We ran HSE06+D3 on monoclinic C4H4O2 in P21 (P = 0.5 GPa) and found that its a-axis length is 3.761 angstrom, its lattice parameter b is 6.987 angstrom, its c lattice constant is 7.585 angstrom, its density is 1.430 g/cm3, its average nearest-neighbor distance is 1.124 angstrom and its shortest O nearest-neighbour distance is 1.009 angstrom. As measured, C4H4O2 (P21) has a = 7.887, b = 7.121, c = 3.937 Å (single crystal, single-crystal X-ray diffraction, on the paper's own axes).
We ran r²SCAN+D3(BJ) on orthorhombic ScSe3 in Cmcm (uniaxial strain ∥ [010]: -1.2%) and found that its a-axis length is 3.788 angstrom, its lattice parameter b is 23.11 angstrom, its c lattice constant is 3.788 angstrom, its density is 5.646 g/cm3, its average nearest-neighbor distance is 2.738 angstrom and its shortest Sc nearest-neighbour distance is 2.798 angstrom.
We ran r²SCAN on HfZr2C3 in I4/mmm and found that its a-axis length is 3.315 angstrom and its c lattice constant is 14.06 angstrom.
We ran r²SCAN on tetragonal Ti4CrN4 in I4/m ((001) plane strained biaxially by +3.6%) and found that its a-axis length is 6.829 angstrom, its c lattice constant is 4.162 angstrom, its density is 5.125 g/cm3, its average nearest-neighbor distance is 2.031 angstrom, its shortest Ti nearest-neighbour distance is 2.018 angstrom and its longest center-to-vertex distance in the Ti coordination polyhedron is 2.275 angstrom.
We ran r²SCAN on As substituting for N in Na5MoNO4 in Cmcm (1 in 4) and found that its a-axis length is 9.825 angstrom, its lattice parameter b is 5.938 angstrom, its c lattice constant is 10.59 angstrom, its mean distance between the dopant and the closest atom is 2.307 angstrom and its relative variation of the volume per atom is 2.964 %.
When GdPt2 in Fd-3m is calculated with vdW-DF2, the a-axis length is 7.970 angstrom. In the lab, it shows a = 7.577 Å (C15 Cu2Mg type).
We ran r²SCAN on orthorhombic LaRh in Cmcm and found that its a-axis length is 3.972 angstrom, its lattice parameter b is 11.518 angstrom and its c lattice constant is 4.130 angstrom.
When orthorhombic potassium cyanide in Pmmn is calculated with HSE06, the a-axis length is 4.236 angstrom, the lattice parameter b is 6.180 angstrom and the c lattice constant is 5.306 angstrom. When it is measured, a = 4.192 Å (5 K, neutron powder diffraction, on the paper's own axes).
We ran r²SCAN on hexagonal Zr3Ru2NiGa3 in P-62m and found that its a-axis length is 7.154 angstrom, its c lattice constant is 3.333 angstrom, its density is 8.358 g/cm3, its average nearest-neighbor distance is 2.618 angstrom and its separation of the closest pair of atoms is 2.475 angstrom.
We ran r²SCAN on Ba4PoTe3 in Pm-3m and found that its a-axis length is 7.098 angstrom, its density is 5.298 g/cm3, its average nearest-neighbor distance is 3.549 angstrom, its shortest Ba nearest-neighbour distance is 3.549 angstrom and its longest center-to-vertex distance in the Ba coordination polyhedron is 3.549 angstrom.
When substitutional Zn on the Mg site (site 3 of 3) in orthorhombic Mg5Y3 in Cmmm (sublattice concentration 1/20) is calculated with r²SCAN, the a-axis length is 7.651 angstrom, the lattice parameter b is 10.53 angstrom, the c lattice constant is 5.193 angstrom, the average distance from the dopant site to its 14 nearest neighbors is 3.424 angstrom and the relative variation of the volume per atom is -1.343 %.
We ran PBEsol on tetragonal Rh5Co in P4/mmm (P = 3 GPa) and found that its a-axis length is 2.650 angstrom, its c lattice constant is 11.02 angstrom, its density is 12.31 g/cm3, its average nearest-neighbor distance is 2.597 angstrom, its shortest Co nearest-neighbour distance is 2.543 angstrom and its longest center-to-vertex distance in the Co coordination polyhedron is 2.650 angstrom.
When triclinic Cu2InBTe2Se2 in P1 is calculated with HSE06, the a-axis length is 5.752 angstrom, the lattice parameter b is 5.764 angstrom, the c lattice constant is 6.886 angstrom, the density is 5.927 g/cm3 and the average nearest-neighbor distance is 2.299 angstrom.
We ran r²SCAN on rhombohedral Sc3YO6 in R-3 and found that its a-axis length is 9.045 angstrom, its c lattice constant is 10.79 angstrom, its density is 4.167 g/cm3, its average nearest-neighbor distance is 2.070 angstrom and its mean Y–neighbor distance (6 nearest neighbors) is 2.213 angstrom.
We ran r²SCAN on rhombohedral PdCo3GeSi3 in R3 (P = 10 GPa) and found that its a-axis length is 6.284 angstrom, its c lattice constant is 7.898 angstrom, its density is 8.117 g/cm3, its average nearest-neighbor distance is 2.320 angstrom, its shortest Pd nearest-neighbour distance is 2.398 angstrom and its longest center-to-vertex distance in the Pd coordination polyhedron is 2.780 angstrom.
We ran PBEsol on siderite (FeCO3) in R-3c and found that its a-axis length is 4.663 angstrom and its c lattice constant is 14.964 angstrom. As measured, it has a = 4.692, c = 15.38 Å (siderite, single crystal, X-ray diffraction).